Calculated properties

Calculations on the (10-10) facet of trigonal LiCaAsO4 in P31c, trigonal with DFT (r2SCAN) (remark: perhaps lowered by a distortion) yield a surface energy γ of 1.32 J m⁻². With DFT (r2SCAN), we obtain for tetragonal La5Co2Te in I4/mcm, tetragonal a cell volume per atom of 28.1 A^3/atom. With DFT (r2SCAN), we obtain for tetragonal W2NiIr9 in P4/mmm, tetragonal an enthalpy of formation of -0.24 eV atom⁻¹. Calculations on electrons in monoclinic CaSb2O4 in C2/m, monoclinic with r2SCAN + spin-orbit coupling yield a thermopower at room temperature for a doping level of 1e+18 cm⁻³ of -581 μV K⁻¹, a thermopower at room temperature for a doping level of 1e+19 cm⁻³ of -384 μV K⁻¹, a thermopower at room temperature for a doping level of 1e+20 cm⁻³ of -195 μV K⁻¹ and a thermopower at room temperature for a doping level of 1e+21 cm⁻³ of -71 μV K⁻¹. With hybrid DFT (HSE06), we obtain for a random alloy of Sc0.75Gd1.25O3 in Ia-3 a computed band gap Eg of 5.38 eV. With DFT (r2SCAN), we obtain for cubic Ba2CaBiO6 in Fm-3m, cubic a reflectance (λ = 450 nm) of 10 %, a reflectance (λ = 550 nm) of 8 %, a reflectance (λ = 633 nm) of 6 % and a reflectance (λ = 650 nm) of 6 %. Calculations on monoclinic ordered SnSe0.25S0.75 in Pm, monoclinic with r2SCAN+rVV10 yield a computed band gap Eg of 0.40 eV. As measured, SnSe0.25S0.75 (alloy, orthorhombic, Pnma) has a smallest direct gap of 1.2 eV (film, UV-Vis transmission). With DFT (r2SCAN), we obtain for monoclinic ordered Mg0.5Zn0.5S in Cm, monoclinic (remark: without LO-TO splitting) a top zone-centre optical mode of 360 cm^-1. Calculations on tetragonal Sc4Pt5Zn in P4/mmm, tetragonal with DFT (r2SCAN) yield a reflectance (λ = 450 nm) of 29 %, a reflectance (λ = 550 nm) of 48 %, a reflectance (λ = 633 nm) of 60 % and a reflectance (λ = 650 nm) of 62 %. With r2SCAN+rVV10, we obtain for Sc3InN(100) deposited on TaC(100) a work of separation W_sep of 3.93 J m⁻², a closest atomic contact across the interface of 2.23 Å and a contact potential difference Φ(Sc3InN) − Φ(TaC) of -0.20 eV. With r2SCAN+rVV10, we obtain for the (20-1) facet of monoclinic Mn2NbSe6 in C2/m, monoclinic (top layer 2 Se, then Se) a surface energy γ of 0.19 J m⁻². With HSE06 + spin-orbit coupling, we obtain for monoclinic Lu3BiO3 in C2/m, monoclinic a thermoelectric power of the undoped crystal along its least conducting principal axis at room temperature of 479 μV K⁻¹, a thermoelectric power of the undoped crystal along its least conducting principal axis at 600 K of 242 μV K⁻¹ and a thermoelectric power of the undoped crystal along its least conducting principal axis at 900 K of 118 μV K⁻¹. With DFT (r2SCAN), we obtain for orthorhombic Cu2CdHfSe2Te2 in Fmm2, orthorhombic ((001) plane strained biaxially by +1%) (remark: doubtful) a direction-averaged optical dielectric constant of 8.999 and a directionally averaged long-wavelength refractive index of 3.000. With DD-r2SCANH, we obtain for tetragonal KBiTi2O6 in P4mm, tetragonal a computed band gap Eg of 4.37 eV. In experiments on K0.5Bi0.5TiO3 (alloy, P4mm), the optical gap is 3.01 eV (ceramic, direct, (αhν)^2 plot, UV-visible Tauc plot). Calculations on monoclinic SrCuScS3 in P21/m, monoclinic with DFT (r2SCAN) yield a shear modulus of elasticity of 38.5 GPa, a Young modulus of 96.4 GPa, a Poisson's ratio of 0.25, a density ρ of 3.88 g/cc, a bulk modulus −V(∂P/∂V) of 64.1 GPa and a universal anisotropy index A^U of 0.43. Calculations on hexagonal ScS in P63/mmc, hexagonal with DFT (r2SCAN) yield a cell volume per atom of 17.8 A^3/atom. When ScS (Fm-3m) is measured, the volume is 17.23 Å³/atom (diffraction). Calculations on orthorhombic La4AuGaO in Cmcm, orthorhombic with DFT (r2SCAN) yield a −ε′/ε″ (633 nm) of 0.12, a solar absorptance of an opaque sample of 45 %, a VLT (10 nm film) of 29 %, a hyperbolic bandwidth of 0.00 eV and an average interband contribution to Im(ε) in the 800–2500 nm range of 37. Calculations on Ra2SbCl in R-3m with hybrid DFT (HSE06) yield a computed band gap Eg of 1.58 eV. Calculations on electrons in triclinic BaAg2SnSe3S in P1, triclinic with HSE06 + spin-orbit coupling yield a thermopower at 900 K for a doping level of 1e+18 cm⁻³ of -490 μV K⁻¹, a thermopower at 900 K for a doping level of 1e+19 cm⁻³ of -300 μV K⁻¹, a thermopower at 900 K for a doping level of 1e+20 cm⁻³ of -144 μV K⁻¹ and a thermopower at 900 K for a doping level of 1e+21 cm⁻³ of -77 μV K⁻¹. Calculations on the (10-11) surface of Ca3Al2O6 in R-3 with DFT (r2SCAN) (remark: perhaps lowered by a distortion) yield a surface energy γ of 1.19 J m⁻². Calculations on rhombohedral BP in R-3m, rhombohedral with DFT (r2SCAN) yield an average Bader volume of B of 6.4 Å^3 and an average Bader volume of P of 17.1 Å^3. With r2SCAN with HSE06's shift, we obtain for amorphous Al79Si21 oxide (remark: a learned potential made the glass) a computed Tauc-plot optical bandgap of 5.923 eV and a refractive index at 633 nm of 1.644. With DFT (LDA), we obtain for orthorhombic Pd3Au3In2 in Pmmm, orthorhombic (-1.5% [001] uniaxial strain) (remark: doubtful: the k-mesh, or the interpolation on it, may be too coarse) a near-Fermi-level density of states (DOS, window half-width ≈ 0.2 eV) of 0.387 states/eV per atom. Calculations on moganite (SiO2) in C2/c (at 300 K) with DFT (r2SCAN) yield a κ_lat (a axis) of 7.5 W/(m·K), a κ_lat (b axis) of 3.5 W/(m·K) and a κph ∥ c of 6.7 W/(m·K). Measurements on SiO2 (α) find a thermal conductivity of 12 W/(m K) (along c, 300 K). Measurements on SiO2 (α-quartz, P3121) find a thermal conductivity of 6.2 W/(m K) (single crystal, in the basal plane, 293 K).